Calculated properties

La2Cu3Ga2 [C2/m] / r2SCAN / electrons per atom (filled shells, La 5d): 2.1 / band centre from the Fermi level (filled shells, La 5d): -2.00 eV / electrons per atom (filled shells, La 4f): 0.2 / band centre from the Fermi level (filled shells, La 4f): -1.49 eV / electrons per atom (filled shells, Cu 3d): 9.7 / band centre from the Fermi level (filled shells, Cu 3d): -3.16 eV
Ag2Ga2S3Te [C2], +3% biaxial strain in the (001) plane / r2SCAN / volume: 24 Å³/atom
film of I$\bar{4}$2m Cu$_2$HgGeS$_4$(001) on Pm$\bar{3}$m SrTiO$_3$(100) / r²SCAN+rVV10 / work of separation: 0.874 J/m² / shortest distance across: 1.93 Å / interface dipole: -0.212 eV
film of Pnma LaYO$_3$(110) on Immm RbO(011), coincidence cell 3 / r²SCAN+rVV10 / work of separation: 0.505 J/m² / shortest distance across: 2.40 Å / interface dipole: 1.18 eV
LaB$_3$O$_6$ [R3] / HSE06 / volume: 9 Å³/atom [experiment: LaB3O6 (C2/c): volume 10.53 Å³/atom (diffraction)]
Ni$_8$PtP$_2$ [Cm] / r2SCAN / mean Bader charge (Ni): 0.15 e / mean Bader charge (Pt): -0.65 e / mean Bader charge (P): -0.26 e
Pn$\bar{3}$m Cu$_2$O(110) contacted by Cmcm LaRh(010) / r²SCAN+rVV10 with HSE06 band edges (remark: this method failed a lab check: a barrier's change between two metals on one substrate) / electron barrier: 0.56 eV / hole barrier: 1.39 eV
Sr$_2$CuAu$_6$Sn [C2/m] / r2SCAN / states at the Fermi level: 0.33 per eV per atom